Measured properties

K2SrP2O7 (P21/c, Z = 4, diffraction) by measurement -> unit-cell volume 741.8 Å³, or 15.45 Å³ per atom
Cs3Bi (BiF3 type, Fm-3m, 16 atoms per cell) by measurement -> unit-cell volume 807 Å³, or 50.43 Å³ per atom
FeCr2O4 (chromite, spinel, Fd-3m, Z = 8) by measurement -> unit-cell volume 582.2 Å³, or 10.40 Å³ per atom
PuNi2 (Cu2Mg type, Fd-3m, 24 atoms per cell, Pu-rich, X-ray diffraction) by measurement -> unit-cell volume 364.1 Å³, or 15.17 Å³ per atom
Zr5Sb3 (hexagonal Mn5Si3-type, P63/mcm, Z = 2, powder XRD Rietveld refinement) by measurement -> unit-cell volume 352.7 Å³, or 22.04 Å³ per atom
NaZn13 (cF112, Fm-3c, 112 atoms per cell) by measurement -> unit-cell volume 1852 Å³, or 16.53 Å³ per atom
CaH8C6O7 (C2/m, 88 atoms per cell, 100 K, diffraction) by measurement -> unit-cell volume 875.2 Å³, or 9.95 Å³ per atom
GdInAu2 (Heusler type, Fm-3m, 16 atoms per cell, 298 K, cubic cell doubled relative to CsCl cell) by measurement -> unit-cell volume 334.3 Å³, or 20.89 Å³ per atom